Calculated properties

When HfAlCN (P3m1) is calculated with r²SCAN, the atomic volume is 11.2 Å3/atom.
When AgTcZr₂ (P4/mmm) is calculated with GGA-PBE, the atomic volume is 19.2 Å3/atom.
We ran r2SCAN+rVV10 on CuSrO₂Br (Cmcm) and found that its atomic volume is 18.8 Å3/atom.
As measured, LiNaTe (Pnma) has a volume of 25.07 Å³/atom (diffraction). We ran r2SCAN+rVV10 on LiNaTe (F4̄3m) and found that its atomic volume is 27.6 Å3/atom.
When La₂TeBr₂ (P3̄m1) is calculated with r2SCAN+rVV10, the atomic volume is 34.2 Å3/atom.
When YLi₃Br₆ (C2) is calculated with r2SCAN+rVV10, the atomic volume is 25.6 Å3/atom.
We ran r²SCAN on Ti₂Th₂Sb₂O₃ (I4/mmm) and found that its atomic volume is 18.3 Å3/atom.
When Cd₂CuI₅ (P2₁/m) is calculated with r2SCAN+rVV10, the atomic volume is 34.0 Å3/atom.
As measured, unstrained Ta (Im-3m) has a volume of 18.01 Å³/atom (diffraction). We ran r²SCAN on Ta (Im3̄m) ((001)-plane biaxial strain: -0.5%) and found that its atomic volume is 18.0 Å3/atom.
When KCN (P2₁/m) is calculated with r²SCAN, the atomic volume is 19.4 Å3/atom.
When Al₂NiRu (Fm3̄m) is calculated with GGA-PBEsol, the atomic volume is 12.5 Å3/atom.
We ran r²SCAN on Ba₂Si (Pnma) and found that its atomic volume is 38.6 Å3/atom.
We ran r2SCAN+rVV10 on VBr₄ (P2/m) and found that its atomic volume is 27.5 Å3/atom.
When BAlSb₂ (P4̄m2) is calculated with vdW-DF-cx, the atomic volume is 23.9 Å3/atom.
We ran r²SCAN on AuSbI₄ (C2/m) and found that its atomic volume is 41.7 Å3/atom.
We ran r²SCAN on NbTl₃Te₄ (I4̄3m) and found that its atomic volume is 36.9 Å3/atom.